Task: estimate the r²SCAN+rVV10 result for Zr$_{2}$O$_{3}$(C$_{4}$O$_{4}$) (Cmmm).
Answer: formation energy -1.93 eV per atom

Experimentally, Li3AlF6 (C2/c) has a formation enthalpy of -3384 kJ/mol (298 K, NIST-JANAF thermochemical tables).
Task: estimate the PBEsol result for Li3AlF6 (R-3).
Answer: formation energy -3.21 eV per atom

Task: estimate the PBEsol result for Cs4HgC16 (P-3m1).
Answer: formation energy -0.07 eV per atom

Task: estimate the r²SCAN+rVV10 result for Cs$_{2}$SiAsP (P$\bar{1}$).
Answer: largest acousto-optic figure of merit for longitudinal sound 87.4 10⁻¹⁵ s³/kg and largest Brillouin figure n⁷p²/ρv 1024.2 10⁻⁹ m² s/kg

As measured, YPt2 (Fd-3m) has a volume of 18.22 Å³/atom (diffraction).
Task: estimate the SevenNet-0 (machine-learned potential) result for cubic Laves phase YPt$_{2}$.
Answer: volume 19.1 Å³ per atom

Q: What does r2SCAN give for BaPtGeH (P3m1)?
A: The net magnetic moment is 0.07 μB per atom.

Task: estimate the r2SCAN result for K$_{2}$TiS$_{3}$ (Amm2).
Answer: density 2.28 g/cm³, energy above competing phases 38 meV/atom and cohesive energy 4.10 eV/atom

Q: What does PBE+D3(BJ) give for Bi2O2BrI (P4mm) (remark: doubtful)?
A: The hole mass (harmonic mean over directions) is 0.700 m_e.

Q: What does r2SCAN give for La2RhSiP (P4/nmm)?
A: The density is 6.00 g/cm³, the energy above competing phases is 22 meV/atom, the cohesive energy is 5.61 eV/atom and the states at Fermi level is 0.38 per eV per atom.

As measured, Al(OH)2Br·2H2O (C2/c) has a volume of 10.96 Å³/atom (296 K, diffraction).
Task: estimate the r²SCAN+rVV10 result for Al(OH)$_{2}$Br·2H$_{2}$O (C2/c).
Answer: volume 10.7 Å³ per atom

Task: estimate the r²SCAN+rVV10 result for CsNaTe (Pnma).
Answer: formation energy -1.23 eV per atom

Q: What does PET-MAD-S 1.6 (machine-learned potential) give for rock-salt strontium telluride?
A: The mean lattice thermal conductivity at 300 K is 9.666 W/(m K) and the mean lattice thermal conductivity at 300 K with a single isotope of each element is 9.971 W/(m K).

Q: What does r2SCAN give for B2 TaMo (on the lattice of WMo) (remark: without LO-TO splitting)?
A: The highest zone-center phonon frequency is 248 cm⁻¹.

Task: estimate the r²SCAN+D4 result for zirconium nitride fluoride (R$\bar{3}$m).
Answer: static dielectric constant 21.1

Q: What does r2SCAN give for RbAl(SO$_{3}$)(OH)$_{2}$ (Ama2)?
A: The formation energy is -1.90 eV per atom.

Task: estimate the r²SCAN, of the electrons alone result for Ti2O3(C2O4) (C2/m).
Answer: birefringence 0.257 and refractive index 2.074